First-principles data

r2SCAN+rVV10 gives Si3B18As8S (space group P321) a net spin moment of 0.00 μ_B/atom.
r2SCAN+rVV10 gives NaSn₂P₂ (space group R3̄m, no. 166) an average volume per atom of 23.6 Å3/atom.
optB88-vdW gives an ilmenite NaSbO₃(112̄0) slab (space group R3̄, no. 148) (film thickness 5.3 Å) a calculated direct gap E_g,dir of 2.354 eV. When bulk NaSbO3 (ilmenite, R-3) is measured, the band gap is 3.6 eV.
optB88-vdW gives Mg3Sb2 (space group C2/m) an average volume per atom of 26.9 Å3/atom. Measurements on Mg3Sb2 (P-3m1) find a volume of 26.18 Å³/atom (diffraction).
HSE06 gives a CdHgSTe(112̄0) slab (space group R3m, no. 160) (film thickness 8.7 Å) a calculated direct gap E_g,dir of 1.699 eV.
PBEsol predicts that Li₂AuSn (space group F4̄3m, no. 216) (at 4 GPa) has a density of states within about 0.2 eV of the Fermi energy of 0.237 states/eV per atom, an avg. Fermi velocity v_F of 10.95 10⁵ m/s, a modulus of rigidity (Hill average) of 31.38 GPa, a modulus of elasticity (Hill average) of 83.87 GPa, an elastic stiffness coefficient c11 of 101.0 GPa and an elastic stiffness coefficient c12 of 77.74 GPa.
r2SCAN+D3(BJ) predicts that zinc-blende AlAs has an average volume per atom of 22.6 Å3/atom. When it is measured, the volume is 22.67 Å³/atom (diffraction).
PBE predicts that MnCo (space group Pm3̄m, no. 221) has a calculated density of 8.14 g cm⁻³, a cohesion energy of 4.47 eV per atom and a density of states at the Fermi energy of 0.82 per eV per atom.